DFT results

Zr2Au6Zn in C2/m; r²SCAN; elastic stiffness C44: 16.5 GPa; elastic stiffness C55: 60.8 GPa; elastic stiffness C66: 15.4 GPa; elastic stiffness C15: -4.4 GPa; elastic stiffness C25: 15.6 GPa; elastic stiffness C35: -0.1 GPa
Dy3TaO7 in C2221, at 300 K; r²SCAN; κ_lat: 2.6 W/m·K; isotopically pure lattice thermal conductivity: 2.6 W/m·K; lattice thermal conductivity at a crystallite size of 100 nm: 2.0 W/m·K; thermal diffusivity α (lattice only): 1.0 mm²/s; CV per unit volume: 2.48 MJ/(m³ K); heat-capacity-weighted anharmonic linewidth-to-frequency ratio in percent: 3.7
V4NbGa3 in I4/mmm; PBEsol; formation energy per atom: -0.12 eV per atom
Na2Ti2As2O in I4/mmm, tetragonal; r²SCAN; basal-plane hole effective mass: 0.93 m0; hole effective mass along the c axis: 4.5 m0
LiFeMoO4Cl in P21/m; r²SCAN+U; elastic stiffness C11: 79.7 GPa; elastic stiffness C12: 25.7 GPa; elastic stiffness C13: 31.1 GPa; elastic stiffness C22: 141 GPa; elastic stiffness C23: 52.0 GPa; elastic stiffness C33: 105 GPa
Ba5(O2)(PO4)3 in P6_3/m, hexagonal; r²SCAN; hole effective mass along the c axis: 18 m0
ZrTe5 in Cm; r²SCAN+rVV10 shifted to the HSE06 gap; calculated E_onset − Eg: 0.35 eV; direct absorption onset at α = 10 μm⁻¹: 1.09 eV; optical absorption coefficient for vertical transitions at a wavelength of 589 nm: 63 per μm; ideal solar cell efficiency for a 0.5 μm thick absorber with direct absorption only: 14.8 %
PtRu5Al6 in Cmmm, orthorhombic; r²SCAN; density of states within about 0.4 eV of the Fermi energy: 0.545 states/eV per atom
Na5NpO6 in C2/m, monoclinic, n-type carriers; r²SCAN+SOC (remark: The undoped crystal's own electrons and holes change the coefficient by 10 μV/K or more up to 10¹⁹ per cm³ at 600 K and up to 10²⁰ at 900 K, and the second set's often at heavier doping and lower temperature too. Those values, of which some even have their sign reversed, hang on the gap, and on giving electrons and holes the same relaxation time. r2SCAN usually makes a gap too narrow. HSE06 gives these bands a gap of 2.94 eV; The electrons are so heavy that they may hop rather than move in bands, which the calculation assumes); maximum PF/τ at 300 K: 0.053 ×10¹⁰ W/(m K² s); maximum PF/τ at 600 K: 0.027 ×10¹⁰ W/(m K² s); maximum PF/τ at 900 K: 0.017 ×10¹⁰ W/(m K² s)
Li6WP4 in P6_3mc, hexagonal; HSE06; calculated minimum vertical gap between the valence and conduction bands: 1.75 eV; calculated band gap including spin-orbit coupling: 1.75 eV; calculated smallest same-k valence-to-conduction gap with SOC: 1.75 eV
amorphous Ge11Sb11Se78; r²SCAN with HSE06's shift (remark: a learned potential made the glass); n(1550 nm): 2.794
Ba3SiO5 in I4/mcm, tetragonal, substitutional carbon on the oxygen site, 16l Wyckoff site, x = 0.13, y = 0.63, z = 0.34, chemical potential limit most favouring the defect; r²SCAN with HSE06 band edges; formation energy at the VBM for charge state 0: 3.40 eV; formation energy at the VBM for charge state -1: 5.76 eV
Ba2AgGa4Al3 in P-4m2; r²SCAN; EFG Vzz (Ba): -3.11 ×10²¹ V/m²; asymmetry parameter η of the Ba EFG tensor: 0.82; abs(CQ) for Ba: 17.8 MHz; frequency of the uppermost Ba NQR line: 9.82 MHz; EFG Vzz (Ag): -1.36 ×10²¹ V/m²; asymmetry parameter η of the Ag EFG tensor: 0.00
V2Ir3Zn in P4/mmm, tetragonal; MACE-MPA-0 (machine-learned potential); formation energy per atom: -0.44 eV per atom
C12H13N3O in P-1, triclinic; r²SCAN+rVV10; energy separation ΔE to the next valence band: 0.05 eV
Ga2S3 in P6122; r²SCAN; shear modulus: 25.2 GPa; Young's modulus of elasticity: 62.3 GPa; ν: 0.24; D_calc: 3.56 g cm⁻³; bulk modulus of elasticity: 38.5 GPa; elastic anisotropy (universal index): 0.11 [experiment: Ga2S3 (Cc): bulk modulus 47 GPa (powder, high-pressure X-ray diffraction); Ga2S3 (α): density 3.65 g/cm³]